orthorhombic Sr₂CuAg (space group Amm2) by r²SCAN -> interband imaginary permittivity ε″ at 3 eV 4.2, interband imaginary permittivity ε″ at 5 eV 1.6
tetragonal Ti₂WSi₂ (space group P4/mbm) by PBEsol -> K_0 193 GPa
rhombohedral BiSc(BO₃)₂ (space group R-3), point defect Sn(Bi) by r2SCAN with HSE06 band edges -> PL band width W(300 K) for electron capture by the 0 state 0.75 eV
tetragonal NiCuAl₂ (space group I-4m2) by HSEsol -> calculated electronic band gap 0.0 eV
PaBr2Cl2 (space group Cmmm) by r2SCAN+rVV10 -> convex hull distance ΔE_hull 99 meV per atom, cohesive energy per atom 4.38 eV/atom, density 4.70 g/cc, spin-orbit-corrected formation energy per atom -1.905 eV/atom
monoclinic InGaZnO₄ (space group P2/m), N(O)-Sn(In) complex, ordered alloy by HSE06 (remark: N_O–Sn_In(+5) may not be converged) -> metastable (+5/+4) CTL above the VBM 1.35 eV, metastable (+5/+4) CTL below the CBM 1.64 eV
trigonal Mg₂In₂Te₅ (space group P-3m1) by r2SCAN+rVV10 and r2SCAN -> dimensionless Fröhlich coupling strength for electrons 0.561, electron-polaron binding energy E_b 11 meV, electron polaron mass 0.13 m0, valence-band Fröhlich constant 1.78, hole polaron stabilization energy 34 meV, averaged LO-phonon energy E_LO 19 meV
CaAl₂O₄-II by r²SCAN -> minimum aluminum–oxygen bond distance d_min 1.74 Å, minimum calcium–oxygen bond distance d_min 2.29 Å
trigonal Zn₃MnS₄ (space group P3m1) by r²SCAN -> shear modulus 29.5 GPa, modulus of elasticity in tension 78.1 GPa, lateral contraction ratio ν 0.32, density 3.93 g/cc, inverse volume compressibility 72.9 GPa, universal elastic anisotropy index 0.25
tetragonal LaHg₃Al (space group I4mm), (001) biaxial strain, ε = +0.5% by r²SCAN -> frequency of the lowest Γ-point optical mode (negative values denote imaginary frequencies) 32.03 cm⁻¹
rhombohedral Mg₂Au₄GaSn (space group R-3m) by r²SCAN -> number of electrons in occupied 5s states per Sn atom 1.8, centroid of the occupied Sn 5s PDOS (E_F = 0) -7.48 eV, number of electrons in occupied 5p states per Sn atom 3.3, centroid of the occupied Sn 5p PDOS (E_F = 0) -3.91 eV
corundum (Al₂O₃), F(O)-Ge(Al) complex by HSE06 -> metastable (+2/+1) CTL above the VBM 4.86 eV, metastable (+2/+1) CTL below the CBM 3.24 eV, metastable (+1/0) CTL above the VBM 4.34 eV, metastable (+1/0) CTL below the CBM 3.76 eV, metastable (0/−1) CTL above the VBM 7.53 eV, metastable (0/−1) CTL below the CBM 0.57 eV
monoclinic In(TeO₃)F (space group P2₁/c), conduction-band electrons by HSE06+SOC -> thermoelectric power (TEP) at room temperature with doping of 1e+18 per cubic centimetre -592 uV/K, thermoelectric power (TEP) at room temperature with doping of 1e+19 per cubic centimetre -395 uV/K, thermoelectric power (TEP) at room temperature with doping of 1e+20 per cubic centimetre -206 uV/K, thermoelectric power (TEP) at room temperature with doping of 1e+21 per cubic centimetre -56 uV/K
rhombohedral Ag₄SnP₁₀ (space group R3m), conduction-band electrons by HSE06+SOC -> thermoelectric power (TEP) at 600 K with doping of 1e+18 per cubic centimetre -39 uV/K, thermoelectric power (TEP) at 600 K with doping of 1e+19 per cubic centimetre -94 uV/K, thermoelectric power (TEP) at 600 K with doping of 1e+20 per cubic centimetre -59 uV/K
orthorhombic Rb₂MgSe₂ (space group Ibam) by r2SCAN+rVV10 -> minimum magnesium–selenium bond distance d_min 2.58 Å, minimum rubidium–selenium bond distance d_min 3.42 Å
orthorhombic Cu₃PS₄ (space group Pmn2₁), (010) biaxial strain, ε = -0.5% by PBEsol -> average volume per atom 17 A^3/atom [expt.: unstrained Cu3PS4 (Pmn21): volume = 17.52 Å³/atom (diffraction)]
tetragonal Ba₂GaBi₄ (space group I4/mmm) by r2SCAN+rVV10 -> Re(ε) at 633 nm -11, imaginary permittivity ε″ at 633 nm 11
FeSi-type RuSi (space group P213), -3% uniaxial strain along [001] by HISS -> calculated smallest valence-to-conduction band gap at the same k-point 1.121 eV, energy relative to the unstrained structure 10.56 meV per atom, axial stress under uniaxial loading (tensile positive) -9.278 GPa [expt.: unstrained RuSi (P213): band gap = 0.26 eV (electrical transport)]
monoclinic Ti₂CoAs (space group P2₁/m) by r²SCAN -> net magnetization 0.0 μB/atom
monoclinic YMg₉Pd₃ (space group C2/m) by r²SCAN -> lightness in the CIE L*a*b* color space 86, CIELAB a* -1, b* (CIELAB color) 13, CIELAB chroma C* 13
film of HfB₂ (10-11) (P6/mmm) on HfO₂ (100) (P4₂/nmc) by r2SCAN+rVV10 -> minimum distance across the interface d_min 1.53 Å, dipole-induced potential shift at the interface 1.60 eV
monoclinic Sr₂HfIrO₆ (space group C2/m), at a pressure of 10 GPa by WC -> electronic density of states near the Fermi level (within about 0.2 eV) 0.445 states/eV per atom, electron spin polarization in an energy window around E_F -41.50 %, highest spin magnetic moment among all atomic sites 0.383 Bohr magnetons
trirutile CoTa₂O₆ by r2SCAN+U -> E_form -2.8 eV/atom
C3H3O2N4I (space group P-1) by r2SCAN+rVV10 -> number of electrons in occupied 2p states per C atom 2.6, VBM-referenced center of mass of the occupied C 2p partial DOS -5.19 eV, number of electrons in occupied 1s states per H atom 0.6, VBM-referenced center of mass of the occupied H 1s partial DOS -5.26 eV, number of electrons in occupied 2p states per O atom 4.4, VBM-referenced center of mass of the occupied O 2p partial DOS -3.56 eV
SrAu₂O₄ (110) (I4₁/a) with a CaCO₃ (0001) (R-3c) overlayer by r2SCAN+rVV10 with HSE06 band edges -> valence band step from SrAu₂O₄ to CaCO₃ -1.50 eV, conduction band step from SrAu₂O₄ to CaCO₃ 2.50 eV
Ca2BiInO6 (space group R-3) by r²SCAN -> Ca RMS displacement per axis at 0 K 0.052 Å, Bi RMS displacement per axis at 0 K 0.027 Å, In RMS displacement per axis at 0 K 0.032 Å, O RMS displacement per axis at 0 K 0.062 Å
triclinic CsLiTeBrCl₅ (space group P1) by LAK (remark: doubtful: it includes the strain energy of another functional's geometry) -> E_form -1.4 eV/atom
Cs2NaAlAs2 (space group Ibam) by r2SCAN+rVV10 -> VBM-referenced center of mass of the occupied As 4p partial DOS -1.36 eV
tetragonal Ni₅SiB (space group P4/mmm) by r²SCAN -> minimum nickel–boron bond distance d_min 2.09 Å, minimum nickel–silicon bond distance d_min 2.43 Å
monoclinic Cs₃Y₂ScSe₃S₃ (space group Cm) by Meep, on r2SCAN with the gap of HSE06 -> wire-grid polarizer extinction ratio at 193 nm 39.9 dB, TM transmittance of the wire-grid polarizer at 193 nm 26 %
tetragonal Ir₃Pt (space group P4/mmm), 193Ir nuclear gamma resonance (NGR) spectrum by r²SCAN -> average Mössbauer isomer shift (IS) referenced to iridium metal -0.10 mm/s
trigonal Si₂S₃ (space group P-31m) by r2SCAN+rVV10 -> shear modulus 13 GPa, modulus of elasticity in tension 33 GPa